Computed values

- MgAg2SiTe3S (Cm, monoclinic): r²SCAN+D4 hole mass (harmonic mean over directions) 0.558 m_e
- melt-quenched amorphous silicon magnesium oxynitride (Mg/(Si+Mg) = 0.47, N/(N+O) = 0.43): r²SCAN+rVV10 (remark: a learned potential made the glass) harmonic heat capacity (500 K) 1.02 J/(g K), harmonic heat capacity (600 K) 1.07 J/(g K)
- ScSe(100)/hexagonal CdSe(10-10): r²SCAN+rVV10 shortest distance across 2.81 Å, interface dipole -0.87 eV
- YZr2Pt2AuSb4 (Cc, monoclinic): r²SCAN with independent particles and HSE06's gap, where absorption reaches 1 per μm (remark: by direct transitions alone, 0.27 eV above the indirect gap) photon energy at which absorption reaches 1 per μm 1.13 eV
- Pa2O2SeS2 (R-3m, rhombohedral): r²SCAN+rVV10 mean Bader charge (Pa) 2.59 e, mean Bader charge (O) -1.20 e, mean Bader charge (Se) -0.99 e, mean Bader charge (S) -0.90 e
- HgBeS2 (I-42d, tetragonal): HSE06 theoretical least direct gap 2.53 eV, density 5.94 g/cm³, energy above competing phases 39 meV/atom
- double perovskite Sr2NdTaO6, substitutional La on the Sr site (La_Sr): r²SCAN with HSE06 band edges (remark: further charges may be stable) zero phonon line (hole capture at charge 0) 4.84 eV, relaxation energy (hole capture at charge 0) 0.85 eV, mean phonon energy (hole capture at charge 0) 70 meV, lower bound on the Huang Rhys factor (hole capture at charge 0) 12.2, classical barrier to nonradiative capture (hole capture at charge 0) 4.66 eV, emission peak if radiative (hole capture at charge 0) 3.99 eV
- LaAsS (Pnma), (010) surface, 3.9 Å film: HSE06 (remark: doubtful) work function 4.8 eV
- Sc2In3AlN6 (P3m1, trigonal), (0001) plane strained biaxially by +2.4%: DD-r²SCANH theoretical band gap 2.3 eV
- Ag3AlO4(110) (P-43n, cubic): r2SCAN work function 6.1 eV
- Zr5Ru4Zn (P4/mmm, tetragonal), 99Ru Mössbauer spectrum: r2SCAN mean isomer shift against Ru metal -0.02 mm/s
- GdRhIn (P-62m, hexagonal): r2SCAN (remark: the magnetic order is undecided) net moment 0.0 μB per atom
- SrCo2As2 (I4/mmm, tetragonal): r2SCAN (remark: metallic, and in good metals electrons carry most of the heat) bulk over shear modulus 1.81, longitudinal sound speed 4.47 km/s, transverse sound speed 2.52 km/s, mean sound speed 2.81 km/s, Debye temperature 317 K, minimum lattice thermal conductivity 0.76 W/(m K) [lab value: Debye temperature 322 K (ThCr2Si2-type uncollapsed tetragonal, calorimetric, low-temperature heat capacity)]
- ordered Zr1.5Ti0.5BiP (P3m1, trigonal): WC density of states within about 0.2 eV of the Fermi level 0.335 states/eV per atom
- Y6CSe5 (C2/m, monoclinic): r2SCAN colour CIELAB (L*) 47, colour CIELAB (a*) 19, colour CIELAB (b*) -8, colour CIELAB (C*) 20
- CuNiFeF6 (P4_2nm, tetragonal): r²SCAN+U bulk over shear modulus 4.10, longitudinal sound speed 5.82 km/s, transverse sound speed 2.50 km/s, mean sound speed 2.82 km/s, Debye temperature 373 K, minimum lattice thermal conductivity 1.2 W/(m K)